Simulation summary

Cs$_{4}$RuO$_{4}$ (C2/m) | r2SCAN+rVV10 | distance to the next valence band of its spin: 0.01 eV
TlCuPaSe$_{4}$ (P2$_{1}$/m) | r2SCAN+rVV10 | plasma frequency: 2.44 eV | rms Fermi velocity: 6.92 ×10⁵ m/s | resistivity times mean free path: 57.8 ×10⁻¹⁶ Ω m² | lowest plasma frequency: 0.07 eV | highest plasma frequency: 4.23 eV | resistivity times mean free path along best axis: 19.3 ×10⁻¹⁶ Ω m²
Na$_{2}$Pt$_{3}$Sb$_{2}$O$_{12}$ (P$\bar{1}$), (0001)-oriented surface | r2SCAN+rVV10 | surface energy: 0.2 J/m²
SrMoSbO$_{6}$ (P$\bar{3}$1c), calculated at 600 K | r2SCAN+U | median free path (heat carriers): 7.4 nm | median speed (heat carriers): 2.8 km/s | median lifetime (heat carriers): 2.7 ps
BaF$_{2}$(110) with an Au(111) overlayer | r2SCAN+rVV10 with HSE06 band edges | electron barrier: 5.01 eV
MnFe2F8 (I-42m), (101) surface, 4.3 Å film | HISS (remark: not the ground state; doubtful: this k-mesh is coarse for a metal) | surface electron affinity: 5.7 eV
CaCuIn$_{6}$ (P4/mmm) | r2SCAN meta-GGA | shear modulus: 16.2 GPa | Young's modulus: 43.8 GPa | Poisson ratio: 0.35 | density: 6.55 g/cm³ | hydrostatic bulk modulus: 49.7 GPa | universal anisotropy index: 0.40
L12 Pt$_{3}$Ti | PET-MAD-S 1.6 (machine-learned potential) (remark: without LO-TO splitting) | highest zone-center phonon: 172 cm⁻¹
ZnTi$_{2}$Mo (P4/mmm) | WC | density of states within about 0.2 eV of the Fermi level: 0.947 states/eV per atom | mean Fermi velocity: 3.236 10⁵ m/s
Cs8O3Br2 (C2/m) | r2SCAN+rVV10 | electron density of states mass: 0.45 m_e | effective density of conduction states at 300 K: 7.6e+18 per cm³ | distance to the next conduction band: 0.93 eV | hole mass: 8.2 m_e | hole density of states mass: 9.5 m_e | effective density of valence states at 300 K: 7.3e+20 per cm³
Cr$_{2}$HfVN$_{4}$ (R3m) | DFT (PBEsol) | density of states within about 0.2 eV of the Fermi level: 0.575 states/eV per atom | spin polarisation near the Fermi level: 20.14 % | largest spin moment on one atom: 2.349 μB
InAlSnO$_{4}$ (P2$_{1}$/m) | r2SCAN+rVV10 | magnetic moment: 0.0 μB per atom
Sr$_{2}$RuZnN (P4/mmm) | r2SCAN meta-GGA | absorption of a small sphere in water (400 to 700 nm): 31 μm²/μm³ | absorption of a small sphere in water (700 to 1350 nm): 5.9 μm²/μm³
Ga$_{3}$B$_{4}$N$_{4}$P$_{3}$ (R3m) | r2SCAN+rVV10 | volume: 11 Å³ per atom
AgTcCl4 (P-1) | r2SCAN+rVV10 | largest spin moment within a sphere: 0.85 μB
NaAgZrTe3 (P21/m) | r2SCAN+rVV10 | energy above hull: 0.0 meV/atom | cohesive energy: 3.83 eV/atom | density: 5.98 g/cm³ | formation energy with spin-orbit coupling: -0.856 eV/atom
AlNbO$_{4}$ (P2/c), calculated at 600 K | r2SCAN meta-GGA | median free path (heat carriers): 8.9 nm | median speed (heat carriers): 3.8 km/s | median lifetime (heat carriers): 2.1 ps
Mg$_{3}$MnI$_{8}$ (R$\bar{3}$m) | r2SCAN+U+rVV10 | exfoliation energy: 12.0 meV/Å² | exfoliation energy: 60 meV/atom | layer ionisation energy: 6.40 eV
CuCNTe (P6$_{3}$mc) | PBEsol+D3 | calculated smallest direct gap: 1.473 eV
olivine CoPO$_{4}$ | r2SCAN+U | rms displacement along one axis at 298 K (Co): 0.073 Å | rms displacement along one axis at 298 K (P): 0.067 Å | rms displacement along one axis at 298 K (O): 0.084 Å
LiSr2TcN4 (P21/m) | r2SCAN meta-GGA | elastic constant (C44): 48.0 GPa | elastic constant (C55): 44.9 GPa | elastic constant (C66): 29.0 GPa | elastic constant (C15): 5.1 GPa | elastic constant (C25): 2.5 GPa | elastic constant (C35): -3.5 GPa
MnPd$_{2}$O$_{6}$ (Pnnm) | r2SCAN meta-GGA | mean spins with what they induce (Mn): 3 μB
Ag$_{2}$ZnGeTe$_{4}$ (I$\bar{4}$), p-type conduction | r2SCAN + spin-orbit coupling (remark: The undoped crystal's own electrons and holes change the coefficient by 10 μV/K or more up to 10¹⁹ per cm³ at 600 K and up to 10¹⁹ at 900 K, and the second set's often at heavier doping and lower temperature too. Those values, of which some even have their sign reversed, hang on the gap, and on giving electrons and holes the same relaxation time. r2SCAN usually makes a gap too narrow. HSE06 gives these bands a gap of 0.72 eV) | Seebeck coefficient at 600 K (doping 1e+18 per cm³): 88 μV/K | Seebeck coefficient at 600 K (doping 1e+19 per cm³): 305 μV/K | Seebeck coefficient at 600 K (doping 1e+20 per cm³): 162 μV/K | Seebeck coefficient at 600 K (doping 1e+21 per cm³): 62 μV/K
CuGa$_{2}$AsS$_{2}$ (I$\bar{4}$m2), missing Ga atom (V$_{Ga}$), at the chemical potential limit most favorable to the defect | r2SCAN with HSE06 band edges | formation energy with Fermi level at valence band top (charge -3): 4.21 eV
Ca$_{8}$SnGe$_{2}$ (C2/m) | r2SCAN meta-GGA | net spin moment (with spin-orbit coupling): 1.33 μB per formula unit
rhombohedral LaGaO$_{3}$ (R$\bar{3}$c), [0001]–[1$\bar{1}$00] shear strain: +3.6% | DFT (PBEsol) | calculated smallest direct gap: 3.763 eV; vs lab value: unstrained LaGaO3 (Pnma): band gap 4.4 eV
Y$_{2}$TiIr$_{4}$Ga$_{3}$ (P$\bar{4}$m2) | r2SCAN meta-GGA | reflectance (450 nm): 51 % | reflectance (550 nm): 49 % | reflectance (633 nm): 48 % | reflectance (650 nm): 48 %
ordered Bi$_{2}$Se$_{0.5}$S$_{2.5}$ (C2/m) | r2SCAN + spin-orbit coupling (remark: The undoped crystal's own electrons and holes change the coefficient by 10 μV/K or more up to 10¹⁸ per cm³ at 300 K, up to 10²⁰ at 600 K and up to 10²⁰ at 900 K, and the second set's often at heavier doping and lower temperature too. Those values, of which some even have their sign reversed, hang on the gap, and on giving electrons and holes the same relaxation time. r2SCAN usually makes a gap too narrow. HSE06 gives these bands a gap of 0.44 eV) | undoped Seebeck coefficient (300 K): -348 μV/K | undoped Seebeck coefficient (600 K): -207 μV/K | undoped Seebeck coefficient (900 K): -162 μV/K
BiGaCr$_{2}$S$_{6}$ (P2$_{1}$/m) | r2SCAN meta-GGA | hole mass (at 10° from a): 1.3 m_e | hole mass (along b): 1.5 m_e | hole mass (at 10° from the normal to the ab plane): 4.7 m_e
BaSr$_{2}$Bi$_{2}$ (P$\bar{3}$m1) | r2SCAN + spin-orbit coupling (remark: The undoped crystal's own electrons and holes change the coefficient by 10 μV/K or more up to 10¹⁸ per cm³ at 900 K, and the second set's often at heavier doping and lower temperature too. Those values hang on the gap, and on giving electrons and holes the same relaxation time. r2SCAN usually makes a gap too narrow. HSE06 gives these bands a gap of 1.01 eV) | undoped Seebeck coefficient (600 K): -262 μV/K | undoped Seebeck coefficient (900 K): -302 μV/K
OsTe$_{2}$ (Pnnm) | r2SCAN meta-GGA | elastic constant (C44): 61.8 GPa | elastic constant (C55): 94.8 GPa | elastic constant (C66): 115 GPa
fergusonite YNbO$_{4}$, substitutional Re on the Y site (Re$_{Y}$), site fraction 1/8 | r2SCAN meta-GGA (remark: doubtful: two programs disagree under PBEsol) | largest spin moment on one atom: 1.254 μB